DFT results

We ran HSE06 hybrid DFT on rhombohedral KNbO3 (space group R3m) ((11-20) biaxial strain, ε = +0.8%) and found that its theoretical band gap is 3.66 eV.

When rhombohedral CsIO3 (space group R3m) (keeping the RbIO3 lattice) is calculated with HSE06 hybrid DFT (remark: doubtful: two programs disagree under PBEsol), the theoretical band gap is 4.10 eV. In the lab, unstrained CsIO3 (R3m) shows a band gap of 4.2 eV (powder).

When orthorhombic K2AgSb (potassium silver antimonide) (space group Cmcm) (-0.75% uniaxial deformation along [100]) is calculated with B3PW91, the theoretical band gap is 2.13 eV.

We ran HSE12s+SOC on Tl3InP2Bi2 (space group C2) and found that its theoretical band gap is 0.00 eV.

We ran HSE06 hybrid DFT on corundum-type V2O3 (space group R-3c) (-3.6% biaxial strain parallel to (10-10), zero out-of-plane strain) (remark: doubtful) and found that its theoretical band gap is 0.83 eV. In experiments on unstrained V2O3 (monoclinic, antiferromagnetic insulator, C2/c), the band gap is 0.75 eV (single crystal, optical conductivity).

We ran DD-r2SCANH on GeSe2 (space group I-42d) (+0.8% biaxial strain in the (001) plane) and found that its theoretical band gap is 2.98 eV. Experimentally, unstrained GeSe2 (amorphous) has an optical gap of 2.2 eV (optical absorption).

When orthorhombic Ti3TaC3 (titanium tantalum carbide) (space group Cmcm) (+1.6% biaxial strain parallel to (010), zero out-of-plane strain) is calculated with mBEEF, the theoretical band gap is 0.00 eV.

We ran HSE06 hybrid DFT on cubic Ba-Pt-Cd compound BaPtCd (space group F-43m) and found that its theoretical band gap is 0.00 eV.

We ran HSE06 hybrid DFT on monoclinic BaAcGaS4 (barium actinium gallium sulfide) (space group P21/m) and found that its theoretical band gap is 2.69 eV.

When triclinic LiTi8O16 (lithium titanium oxide) (space group P1) is calculated with r2SCAN+U, the theoretical band gap is 0.43 eV.

When Mg2ScSbO6 (space group R3) is calculated with G0W0 with spin-orbit coupling, the theoretical band gap is 6.52 eV.

We ran HSE06 hybrid DFT on NpAmO5 (space group C2/c) and found that its theoretical band gap is 1.83 eV.

When monoclinic Be2Cl3I (space group Cm) is calculated with GLLB-SC, the theoretical band gap is 9.11 eV.

When Y3ScS6 (space group R-3) is calculated with r2SCAN meta-GGA, the theoretical band gap is 2.84 eV.

We ran HSE06 hybrid DFT on orthorhombic Ti4Fe2Si5 (titanium iron silicide) (space group Ibam) and found that its theoretical band gap is 0.00 eV.

We ran DD-RSH-CAM on InGaB2N4 (space group I-42m) and found that its theoretical band gap is 3.71 eV.